[r²SCAN+U] FeCdF₄ (No. 141): volume = 15 Å³/atom
[HSE06@PBE] NaN3 (R-3m), at 3 GPa: calculated band gap = 5.1 eV
[DFT (LDA)] VWN₂ (No. 187): density of states within about 0.2 eV of the Fermi level = 0.452 states/eV per atom, mean Fermi velocity = 4.625 10⁵ m/s
[DFT-r2SCAN] EuPdAl4 (Cmcm): calculated band gap = 0.0 eV
[DFT-r2SCAN] K2Be2MnTe4 (I222): density = 4.24 g/cm³, energy above competing phases = 50 meV/atom, cohesive energy = 3.17 eV/atom
[r²SCAN+U] LiFe2F5 (Cmcm): volume = 13 Å³/atom
[DFT-PBEsol] VNbNa₂O₆ (No. 146): electronic permittivity = 4.43, lowest optical vibration at Γ = 175 cm⁻¹, highest vibration at Γ, with the longitudinal shift = 823 cm⁻¹, static birefringence = 2.34, lowest polar vibration = 175 cm⁻¹
[PBEsol+D3] ordered Mg₀.₅Cd₀.₅S (No. 115), +2% (001) biaxial strain: volume = 23 Å³/atom
[DFT-PBE] pyrite-type RhSe2 (Pa-3): density = 7.70 g/cm³, energy above competing phases = 40 meV/atom, cohesive energy = 4.05 eV/atom, states at Fermi level = 0.74 per eV per atom [expt.: density 8.012 g/cm³ (pyrite, powder, X-ray density)]
[DFT-HSE06] ordered K₁.₅Na₀.₅O (No. 132): calculated least direct gap = 3.04 eV, density = 2.40 g/cm³, energy above competing phases = 45 meV/atom
[r²SCAN+rVV10] ScLu₃S₂Br₄ (No. 156): width of the hyperbolic range of photon energy = 1.31 eV, chroma C* = 18, lightness L* = 64, redness a* = 12, yellowness b* = 13, least plasma energy over polarisations = 0.19 eV
[r²SCAN+rVV10] CuNaSiS₃ (No. 4): calculated band gap = 2.5 eV
[AM05] rock-salt CaS (Fm-3m): formation energy = -2.1 eV/atom [expt.: formation enthalpy -480 kJ/mol (298 K)]
[r²SCAN+D4] La₂CI₂ (No. 164): magnetic moment = 0.0 μB/atom
[DFT-r2SCAN] CuRuTa₂ (No. 139): volume = 15 Å³/atom
[the equilibrium of free and self-trapped holes] β-Ga₂O₃ (No. 12), density: 18, kelvin: 300, masses: electron 0.26 hole 7.56: Fermi level at 300 K, above the valence-band top = 0.17 eV, share of the dopant's charge that native defects cancel = 23 %